[SevenNet-l3i5 (machine-learned potential)] SnPdAuIn (space group P3m1) (remark: without LO-TO splitting): highest phonon wavenumber at q = 0 (without LO–TO splitting) = 157 cm⁻¹
[PBEsol] BAlN₂ (space group Pmc2₁) (remark: without LO-TO splitting): highest phonon wavenumber at q = 0 (without LO–TO splitting) = 1008 cm⁻¹
[PBE] rhombohedral Sb (space group R3̄m) (remark: without LO-TO splitting): highest phonon wavenumber at q = 0 (without LO–TO splitting) = 149 cm⁻¹; vs experiment: highest zone-centre phonon 150.1 cm⁻¹ (rhombohedral beta-antimony, Raman microscopy)
[r²SCAN] Al₂NbTi (space group I4̄m2) (remark: without LO-TO splitting): highest phonon wavenumber at q = 0 (without LO–TO splitting) = 359 cm⁻¹
[PET-OMAD-S (machine-learned potential)] BaSe₃ (space group P4̄2₁m) (remark: without LO-TO splitting): highest phonon wavenumber at q = 0 (without LO–TO splitting) = 244 cm⁻¹
[HSE06] Ta₂Pb₂O₇ (space group Ima2) (remark: without LO-TO splitting): highest phonon wavenumber at q = 0 (without LO–TO splitting) = 890 cm⁻¹
[PET-OMAD-S (machine-learned potential)] Sn₃Se₂Te (space group P3̄m1) (remark: without LO-TO splitting): highest phonon wavenumber at q = 0 (without LO–TO splitting) = 145 cm⁻¹
[PBEsol] ZnCdSnTe₃ (space group P3m1) (remark: without LO-TO splitting): highest phonon wavenumber at q = 0 (without LO–TO splitting) = 167 cm⁻¹